{"compound": "SiS2", "space_group": "P21/c", "method": "r2SCAN+rVV10", "volume [Å3/atom]": 22.9, "lab value": "SiS2 (I-42d): volume 21.34 Å³/atom (diffraction)"}